Calculated properties

With MACE-MPA-0 (machine-learned potential), we obtain for MgCa3O4 (P-43m) (on the lattice of MgCd3O4) a frequency of the lowest Γ-point optical mode (negative values denote imaginary frequencies) of 154.4 1/cm.
Calculations on ZrRu2Zn (P4/mmm) with BLYP yield a frequency of the lowest Γ-point optical mode (negative values denote imaginary frequencies) of 73.44 1/cm.
With PBEsol, we obtain for In5GaAl2O12 (P1) (+3% biaxial strain in the (100) plane, other dimensions held) a frequency of the lowest Γ-point optical mode (negative values denote imaginary frequencies) of 93.03 1/cm, an average high-frequency dielectric constant of 4.637 and a directionally averaged long-wavelength refractive index of 2.153.
Calculations on In2Ti2O7 (C2/m) with HSE06 yield a frequency of the lowest Γ-point optical mode (negative values denote imaginary frequencies) of 114.5 1/cm.
With r2SCAN, we obtain for MgO2 (Pa-3) (-3% biaxial strain in the (001) plane) a frequency of the lowest Γ-point optical mode (negative values denote imaginary frequencies) of 217.0 1/cm, an orientation-averaged phonon thermal conductivity at room temperature of 40.48 W/(m K) and an average lattice thermal conductivity of the isotopically pure crystal at room temperature of 42.71 W/(m K).
Calculations on LiHSe (Cc) (+0.8% uniaxial strain along [001]) with PET-OMat-S (machine-learned potential) yield a frequency of the lowest Γ-point optical mode (negative values denote imaginary frequencies) of 71.85 1/cm.
With HISS, we obtain for Co2AlSi (Fm-3m) (-0.8% biaxial strain in the (110) plane) a frequency of the lowest Γ-point optical mode (negative values denote imaginary frequencies) of 271.5 1/cm.
With SevenNet-l3i5 (machine-learned potential), we obtain for SrOs2O6 (P-31m) a frequency of the lowest Γ-point optical mode (negative values denote imaginary frequencies) of 98.99 1/cm.
Calculations on InAlAsSb (P-4m2) with PBEsol yield a frequency of the lowest Γ-point optical mode (negative values denote imaginary frequencies) of 36.58 1/cm, an orientation-averaged phonon thermal conductivity at room temperature of 9.735 W/(m K), a lattice thermal conductivity perpendicular to the c axis at room temperature of 11.31 W/(m K), a κ_L,c(300 K) of 6.578 W/(m K) and an average lattice thermal conductivity of the isotopically pure crystal at room temperature of 9.789 W/(m K).
Calculations on GePb8C (R3m) with r2SCAN yield a frequency of the lowest Γ-point optical mode (negative values denote imaginary frequencies) of 12.81 1/cm.
When unstrained LiH (Fm-3m) is measured, the electronic permittivity is 3.61 and the refractive index is 1.9 (prism indices at 436-589 nm extrapolated to infinite wavelength). Calculations on LiH (R3m) (-4.5% biaxial strain in the (0001) plane) with r2SCAN+D4 yield a frequency of the lowest Γ-point optical mode (negative values denote imaginary frequencies) of 243.6 1/cm, an average high-frequency dielectric constant of 3.856, a directionally averaged long-wavelength refractive index of 1.964 and an optical anisotropy Δn (n_e − n_o) of 0.035.
With PET-OMAD-S (machine-learned potential), we obtain for Pt2Pb5 (R-3m) a frequency of the lowest Γ-point optical mode (negative values denote imaginary frequencies) of 33.15 1/cm.
Calculations on Lu2AsBi (R-3m) (+2.4% biaxial strain in the (0001) plane, other dimensions held) with CHGNet 0.3.0 (machine-learned potential) yield a frequency of the lowest Γ-point optical mode (negative values denote imaginary frequencies) of 30.43 1/cm.
Calculations on InGaPSb (Pmm2) (-1.5% uniaxial strain along [100]) with PBEsol yield a frequency of the lowest Γ-point optical mode (negative values denote imaginary frequencies) of 27.32 1/cm.
With HSE06, we obtain for Zr3Ni (P4/mmm) a frequency of the lowest Γ-point optical mode (negative values denote imaginary frequencies) of 102.3 1/cm.
Calculations on Ni2GeO4 (Fd-3m) (at 12 GPa) with HSE12s yield a frequency of the lowest Γ-point optical mode (negative values denote imaginary frequencies) of 180.0 1/cm.
Calculations on Ir4Sb4Se3S (R3) (on the lattice of Ir4Bi4Se3S) with PET-OMAD-S (machine-learned potential) yield a frequency of the lowest Γ-point optical mode (negative values denote imaginary frequencies) of 93.20 1/cm.
Calculations on TiTa7 (P4/mmm) with EAM (force field) yield a frequency of the lowest Γ-point optical mode (negative values denote imaginary frequencies) of 76.48 1/cm.
With PBEsol, we obtain for NiPtF6 (R-3) a frequency of the lowest Γ-point optical mode (negative values denote imaginary frequencies) of 150.2 1/cm.
Calculations on KTlI2 (R3m) (+1.5% uniaxial strain along [11-20]) with HSE06 yield a frequency of the lowest Γ-point optical mode (negative values denote imaginary frequencies) of 34.54 1/cm.
With r2SCAN, we obtain for MgCdSSe (R3m) a frequency of the lowest Γ-point optical mode (negative values denote imaginary frequencies) of 57.63 1/cm, an orientation-averaged phonon thermal conductivity at room temperature of 9.646 W/(m K), a lattice thermal conductivity perpendicular to the c axis at room temperature of 10.73 W/(m K), a κ_L,c(300 K) of 7.478 W/(m K) and an average lattice thermal conductivity of the isotopically pure crystal at room temperature of 9.997 W/(m K).
Calculations on TaNiAl (Imma) with PBEsol yield a frequency of the lowest Γ-point optical mode (negative values denote imaginary frequencies) of 77.54 1/cm.
With PBEsol, we obtain for Be2Ge2P3Sb (C2) a frequency of the lowest Γ-point optical mode (negative values denote imaginary frequencies) of 102.3 1/cm.
Calculations on PbSnSSe (P2/m) (+1.6% biaxial strain in the (010) plane) with PBEsol yield a frequency of the lowest Γ-point optical mode (negative values denote imaginary frequencies) of -68.73 1/cm.